Benchmark for rhombohedral Bi (R-3m)

Grüneisen parameter at 300 K. In the lab it is 1.11 (thermodynamic), 1.14 (298 K, from measured expansion, compressibility, heat capacity), 1.12 (from cV/beta extrapolated to 0 K) and 1 (single crystal, 283 K, from measured thermal expansion). Calculations give 0.911 with PET-OMAD-S (machine-learned potential), 0.901 with DFT-PBEsol, 0.98 with r²SCAN+rVV10, quasi-harmonic to first order and 0.99 with r²SCAN+rVV10.

Young's modulus. In the lab it is 31.7 GPa (in tension), 32 GPa (rhombohedral), 31.9 GPa (293 K) and 31.87 GPa (cast, specific gravity 9.78). Calculations give 29.18 GPa with PET-OMat-S (machine-learned potential), 43.3 GPa with r²SCAN+D3, 44 GPa with r²SCAN+rVV10, 35.9 GPa with DFT-r2SCAN, 38.7 GPa with optB88-vdW, 30.46 GPa with DFT-PBE, 49 GPa with PBE+D3, 25 GPa with vdW-DF2, 29.8 GPa with BEEF-vdW, 41.3 GPa with rev-vdW-DF2, 38.93 GPa with DFT-PBEsol, 42.19 GPa with DFT (LDA), 41.5 GPa with PBE0 and 64.9 GPa with HSE06+D3.

C11. In the lab it is 63.5 GPa (single crystal, 300 K). Calculations give 72.3 GPa with DFT-r2SCAN, 77.4 GPa with r²SCAN+D4, 82.1 GPa with PBE+D3, 85.21 GPa with DFT (LDA), 56.2 GPa with RPBE, 74.3 GPa with r²SCANh, 66.01 GPa with DFT-PBE, 77.07 GPa with DFT-PBEsol, 70.3 GPa with rVV10, 76.3 GPa with PBE0, 98.2 GPa with HSE06+D3, 48.6 GPa with BLYP, 74.2 GPa with rev-vdW-DF2 and 59.1 GPa with BEEF-vdW.

Transverse speed of sound. In the lab it is 1.1 km/s (293 K, isotropic solid) and 1140 m/s, or 1.14 km/s (α-As type). Calculations give 1.37 km/s with PBE+D3, 1.03 km/s with LAK, 1.21 km/s with DFT-r2SCAN, 1.06 km/s with revPBE, 1.072 km/s with DFT-PBE, 1.203 km/s with DFT-PBEsol, 1.31 km/s with r²SCAN+D3, 0.877 km/s with BLYP, 1.45 km/s with revPBE+D3, 1.01 km/s with RPBE, 1.13 km/s with BEEF-vdW, 1.38 km/s with DFT (LDA), 1.29 km/s with vdW-DF3-opt2 and 1.28 km/s with rev-vdW-DF2.

Volume. Experiment gives 35.38 Å³/atom (diffraction) and 35.07 Å³/atom (78 K, diffraction). Calculations give 35.52 Å³/atom with PBE+D3, 36.01 Å³/atom with DFT-HSE06, 36.24 Å³/atom with PBE0, 34.42 Å³/atom with DFT-PBEsol, 36.69 Å³/atom with DFT-r2SCAN, 35.92 Å³/atom with SevenNet-0 (machine-learned potential), 35.62 Å³/atom with vdW-DF3-opt2, 34.84 Å³/atom with vdW-DF-C09, 33.78 Å³/atom with DFT (LDA), 36.82 Å³/atom with DFT-PBE, 35.58 Å³/atom with PBE+rVV10L, 35.76 Å³/atom with r²SCAN+D3(BJ)-ATM, 36.03 Å³/atom with HSE12 and 36.5 Å³/atom with optB88-vdW.

Entropy at 300 K. Measurements give 57 J/(mol K) (standard entropy, trigonal) and 13.56 cal/(mol K) (standard entropy, rhombohedral). Calculations give 54.98 J/(K mol Bi) with PET-OMAD-S (machine-learned potential) and 55.72 J/(K mol Bi) with DFT-PBEsol.

Lattice constant c. Experiment gives 11.862 Å (rhombohedral layered (hexagonal setting), single crystal, 300 K, X-ray diffraction). Calculations give 11.65 Å with PBE+D3, 11.75 Å with OFR2, 12.22 Å with DFT-HSE06, 11.68 Å with AM05, 12.13 Å with DFT-PBE, 12.38 Å with PBE0, 14.14 Å with B3LYP, 11.49 Å with MS2, 11.63 Å with DFT-PBEsol, 12.18 Å with r²SCAN+D4, 12.6 Å with revPBE, 12.36 Å with DFT-r2SCAN, 11.61 Å with vdW-DF-cx and 11.49 Å with DFT (LDA).

C12. In the lab it is 24.9 GPa (single crystal, 295 K), 24.4 GPa (single crystal, ultrasonic pulse echo) and 24.5 GPa (4.2 K, ultrasonic pulse echo). Calculations give 25.5 GPa with PBE0, 16.1 GPa with BLYP, 24.9 GPa with r²SCAN+D3, 25.5 GPa with r²SCANh, 23.5 GPa with vdW-DF3-opt2, 24 GPa with DFT-r2SCAN, 30.34 GPa with DFT-PBEsol, 23.7 GPa with r²SCAN0, 24.41 GPa with PET-OMAD-S (machine-learned potential), 25.3 GPa with r²SCAN+rVV10, 27.9 GPa with DFT (LDA), 17.4 GPa with LAK, 24.22 GPa with DFT-PBE and 23.7 GPa with MACE-MPA-0 (machine-learned potential).

Heat capacity at 300 K. In the lab it is 25.52 J/(mol K) (heat capacity, α-As type, 298 K), 25.5 J/(mol K) (heat capacity, rhombohedral, 298 K), 25.7 J/(mol K) (heat capacity, rhombohedral) and 25.1 J/(mol K) (heat capacity, rhombohedral, 298 K). Calculations give 25 J/(K mol Bi) with r²SCAN+rVV10, 24.89 J/(K mol Bi) with PET-OMAD-S (machine-learned potential), 25 J/(K mol Bi) with r²SCAN+rVV10, quasi-harmonic to first order, at constant pressure, with the electrons' part, if any and 25.03 J/(K mol Bi) with DFT-PBEsol.

Debye temperature. Measurements give 117 K (calorimetric), 119 K (0 K) and 120.4 K (rhombohedral, calorimetric, low-temperature limit (0 K)). Calculations give 123.5 K with DFT-PBEsol, 114 K with DFT-r2SCAN, 138 K with DFT (LDA), 126 K with r²SCAN+D3, 91.1 K with B3LYP, 131 K with PBE0, 107.7 K with DFT-PBE, 89.9 K with LAK, 122 K with r²SCAN+D4, 128 K with r²SCAN+rVV10, 120 K with rVV10, 124 K with rev-vdW-DF2, 106 K with BEEF-vdW and 96.7 K with revPBE.